When rhombohedral Ca3 N8 Sc1 Ta3 (space group R$\bar{3}$m) is calculated with r²SCAN, the C11 is 423 GPa, the C12 is 87.7 GPa, the C13 is 68.4 GPa, the C33 is 325 GPa, the C44 is 95.3 GPa and the C14 is -10.5 GPa. We ran r²SCAN on Eu2Ag7Zn2In8 (space group C2/m) and found that its largest atom-resolved magnetic moment is 6.90 μB, its spontaneous magnetization is 0.00 T, its Fermi-level spin polarization magnitude is 0.00 % and its energy by which FM order is favored over the best competing order is -6 meV per magnetic atom. We ran HSE06 on monoclinic Cl6 Cr1 In1 (space group C2) and found that its max. abs. magnetic moment per Cr atom (within atomic spheres) is 2.77 μB. We ran r2SCAN with HSE06 band edges on the N$_\text{F}$ defect in cubic Sr$_2$NF (strontium nitride fluoride) (space group Fd$\bar{3}$m) (remark: further charges may be stable) and found that its E(-/2-) - E$_{VBM}$ is 1.31 eV and its E$_{CBM}$ - E(-/2-) is 1.14 eV. When the neutral V$_\text{Ge}$ defect in tetragonal Ge2 Ru2 Yb1 (space group I4/mmm) (vs. pure elements, 25 atoms/cell) is calculated with AM05 (remark: doubtful: it includes the strain energy of another functional's geometry), the E$_{form}$ is 3.96 eV. We ran r²SCAN on orthorhombic Ca1 Cu1 La1 S2 Se1 (space group Cmcm) and found that its C11 is 125 GPa, its C12 is 32.5 GPa, its C13 is 17.4 GPa, its C22 is 65.1 GPa, its C23 is 30.9 GPa and its C33 is 90.8 GPa. We ran r²SCAN on Mg2B24C (space group P-4n2) and found that its thermal pressure coefficient along the a axis at 300 K is 2.3 MPa/K, its temperature derivative of thermal pressure in the b direction at 300 K is 2.3 MPa/K and its thermal pressure slope ∂P$_{th}$/∂T along c at 300 K is 3.0 MPa/K. When orthorhombic CoB (cobalt monoboride) (space group Pnma) is calculated with r²SCAN, the ⟨σ$_{abs}$⟩/V over the 400–700 nm band for a small sphere in H₂O is 16.4 μm² per μm³. We ran r²SCAN on tetragonal Au3 Cu1 (space group I4/mmm) and found that its average volume per atom is 16.1 Å^3/atom. In experiments on Au3 Cu1 (Pm-3m), the volume is 17.07 Å³/atom (diffraction). When orthorhombic Co1 Ni1 Pd1 Pt1 (space group Imma) is calculated with r²SCAN, the density is 13.17 g cm⁻³, the mean distance to the closest neighbouring atom is 2.613 Å, the cell parameter a is 5.507 Å, the b lattice parameter is 6.979 Å, the lattice constant c is 5.500 Å and the average distance d$_{avg}$ from Ni to the 12 nearest atoms is 2.660 Å. We ran PBEsol on monoclinic As1 H1 Sr1 (space group P2$_1$/m) (ε$_{biax}$ = +1.6% in the (010) plane) and found that its minimum optical phonon frequency ω$_{min}$ at the Γ point (imaginary modes negative) is 58.90 cm⁻¹. We ran r2SCAN with the coupling to phonons on CrB-type strontium monosilicide and found that its γ (r2SCAN, with SOC correction if any) is 1.54 mJ/(mol K²). We ran r²SCAN on orthorhombic Ag2 Al1 (space group Pnma) and found that its interband imaginary permittivity ε″ at 3 eV is 8.9 and its interband imaginary permittivity ε″ at 5 eV is 3.9. When the (001) surface of TaNb2Ge6 (space group C222) (20.2 Å film) is calculated with BEEF-vdW (remark: doubtful: it includes the strain energy of another functional's geometry), the surface energy σ is 1.72 J/m^2. When Tl3Sc(PO4)2 (space group P-3m1) is calculated with r2SCAN shifted to the HSE06 gap, the ordinary refractive index at 589 nm is 2.08 and the refractive index along the c axis at 589 nm is 2.00. When trigonal Cr1 O6 Ta1 Ti1 (space group P$\bar{3}$1c) is calculated with HSE06, the computed minimum vertical gap between the valence and conduction bands is 3.53 eV and the computed SOC-corrected band gap is 3.46 eV. We ran r2SCAN+SOC on hole transport in trigonal ordered Hg$_{0.5}$Cd$_{0.5}$Se (space group P3m1) (remark: The undoped crystal's own electrons and holes change the coefficient by 10 μV/K or more up to 10¹⁹ per cm³ at 300 K, up to 10¹⁹ at 600 K and up to 10²⁰ at 900 K, and the second set's often at heavier doping and lower temperature too. Those values, of which some even have their sign reversed, hang on the gap, and on giving electrons and holes the same relaxation time. r2SCAN usually makes a gap too narrow. HSE06 gives these bands a gap of 0.47 eV) and found that its S at carrier concentration 1e+18 cm⁻³ and T = 600 K is -89 μV K⁻¹, its S at carrier concentration 1e+19 cm⁻³ and T = 600 K is 83 μV K⁻¹, its S at carrier concentration 1e+20 cm⁻³ and T = 600 K is 210 μV K⁻¹ and its S at carrier concentration 1e+21 cm⁻³ and T = 600 K is 89 μV K⁻¹. When Li2CrHf2S6 (space group C2/m) is calculated with r²SCAN, the energy above hull (E$_{hull}$) is 14 meV atom⁻¹, the cohesive energy per atom is 4.96 eV per atom, the density is 4.84 g cm⁻³ and the DFT+SOC formation energy is -1.587 eV per atom. We ran r²SCAN on Th2CoB10 (space group Pbam) and found that its average QTAIM atomic volume of Th is 19.1 Å³, its average QTAIM atomic volume of Co is 10.7 Å³ and its average QTAIM atomic volume of B is 8.3 Å³. We ran r2SCAN+rVV10 on Rb6OBr4 (space group R-3c) and found that its n-type DOS effective mass is 0.39 m0, its 300 K effective density of conduction-band states N$_C$ is 6.1e+18 per cm³, its energy separation to the next conduction band is 1.43 eV, its density-of-states mass m$_d$* for holes is 21 m0, its valence-band effective DOS at 300 K is 2.4e+21 per cm³ and its VB1–VB2 splitting is 0.00 eV. When electron carriers in orthorhombic ordered GeSe$_{0.5}$S$_{0.5}$ (space group Pmc2$_1$) is calculated with r2SCAN+SOC, the S at carrier concentration 1e+18 cm⁻³ and T = 300 K is -520 μV K⁻¹, the S at carrier concentration 1e+19 cm⁻³ and T = 300 K is -329 μV K⁻¹, the S at carrier concentration 1e+20 cm⁻³ and T = 300 K is -172 μV K⁻¹ and the S at carrier concentration 1e+21 cm⁻³ and T = 300 K is -50 μV K⁻¹. We ran DD-RSH-CAM on the V$_\text{O}$ defect in tetragonal strontium molybdate (remark: further charges may be stable) and found that its E(2+/+) - E$_{VBM}$ is 3.29 eV, its E$_{CBM}$ - E(2+/+) is 3.73 eV, its E(+/0) - E$_{VBM}$ is 4.62 eV and its E$_{CBM}$ - E(+/0) is 2.40 eV. When TaAgAu (space group P4/nmm) is calculated with r²SCAN, the first-neighbor distance r(Ag–Ag) is 2.86 Å, the first-neighbor distance r(Au–Au) is 2.86 Å and the first-neighbor distance r(Ta–Ta) is 2.86 Å. We ran r²SCAN on orthorhombic Ga1 V5 (space group Cmmm) (remark: The state that began with all its spins parallel has lost its moments, and lies 30 meV per spin above this order in r2SCAN, which is far less than parallel spins do in the model. So its spins don't follow the model, and none of these values can be relied on) and found that its magnon band width is 473 meV and its fastest spin-wave speed is 110 km/s. When CaInMo2O8 (space group I-4) is calculated with HSE06, the computed bandgap is 1.80 eV. When monoclinic K1 Li1 O2 Zn1 (space group C2/m) (at a temperature of 300 K) is calculated with r²SCAN, the median MFP of heat-carrying phonons is 14 nm, the thermal-conductivity-weighted median phonon group velocity is 2.7 km/s and the median τ of heat-carrying phonons is 4.9 ps. When tetragonal Ga2 Ni1 Rh1 (space group P4/mmm) is calculated with r²SCAN, the 400–700 nm absorption cross section per volume of a sphere in water in the small-particle limit is 18 μm²/μm³ and the 700–1350 nm absorption cross section per volume of a sphere in water in the small-particle limit is 7.4 μm²/μm³. We ran HISS on orthorhombic ordered Sn$_{0.2}$Si$_{0.8}$C (space group Imm2) and found that its average volume per atom is 11.1 Å^3/atom. We ran PBEsol+D3 on ZnAlSbTe (space group R3m) (remark: doubtful: it includes the strain energy of another functional's geometry) and found that its formation energy is -0.23 eV per atom. We ran r²SCAN on monoclinic Cd1 Cu2 Ge1 S3 Se1 (space group Cm) (at a temperature of 300 K) and found that its phonon frequency below which 50% of the heat is carried is 32 cm⁻¹ and its phonon frequency below which 90% of the heat is carried is 59 cm⁻¹. We ran r²SCAN on LaAgSn (space group P63/mmc) and found that its N_5d(E$_F$) of La in states/(eV·La atom) is 0.32, its N_4f(E$_F$) of La in states/(eV·La atom) is 0.029, its N_4d(E$_F$) of Ag in states/(eV·Ag atom) is 0.028, its N_5s(E$_F$) of Sn in states/(eV·Sn atom) is 0.005 and its N_5p(E$_F$) of Sn in states/(eV·Sn atom) is 0.098. We ran r²SCAN on the (001) surface of CuWO4 (space group P-1) (ending in O over Cu) and found that its local magnetic moment of the topmost Cu atoms is 0.60 μB.